| compound | symmetry | system | method | result | observed |
|---|---|---|---|---|---|
| La$_{9}$Ni | Cmcm | - | DFT-PBE | magnetic moment 0.00 μB per atom | - |
| Cu$_{2}$GaAlS$_{4}$ | I$\bar{4}$ | - | r2SCAN, of the electrons alone | refractive index 2.580; birefringence 0.013 | - |
| EuSbS$_{2}$F | P4/nmm | - | r2SCAN+rVV10 | formation energy -1.98 eV per atom | - |
| SrBeO2 | Cmce | - | DFT (r2SCAN) | volume 11.4 Å³ per atom | - |
| GaInBP$_{3}$ | P3m1 | - | DFT-PBE | formation energy -0.03 eV per atom | - |
| RbCuS | P4$_{2}$/m | - | DFT (r2SCAN) | formation energy -0.75 eV per atom | - |
| Zr$_{2}$TiBeN | Cmcm | - | r2SCAN+rVV10 | width of the hyperbolic range of photon energy 0.00 eV; chroma C* 10; lightness L* 78; redness a* -1; yellowness b* 10; least plasma energy over polarisations 2.45 eV | - |
| delta-Pd$_{2}$Al$_{3}$ | P$\bar{3}$m1 | - | DFT (r2SCAN) | volume 15.9 Å³ per atom | - |
| rock-salt BaS | Fm$\bar{3}$m | -0.75% (111) biaxial strain | PBE0 | computed band gap 3.87 eV | unstrained BaS (Fm-3m): band gap = 3.81 eV (an indirect gap, at an unstated temperature) |
| ScAl$_{2}$N$_{3}$ | I$\bar{4}$m2 | - | PET-OMat-S (machine-learned potential) | bulk modulus 168 GPa | - |
| NbRh$_{2}$Al | P4/mmm | - | DFT-PBEsol | formation energy -0.79 eV per atom | - |
| β-H$_{2}$NiO$_{2}$ | - | atomically thin sheet, 1-layer | rev-vdW-DF2 | cleavage energy 0.54 J/m² | - |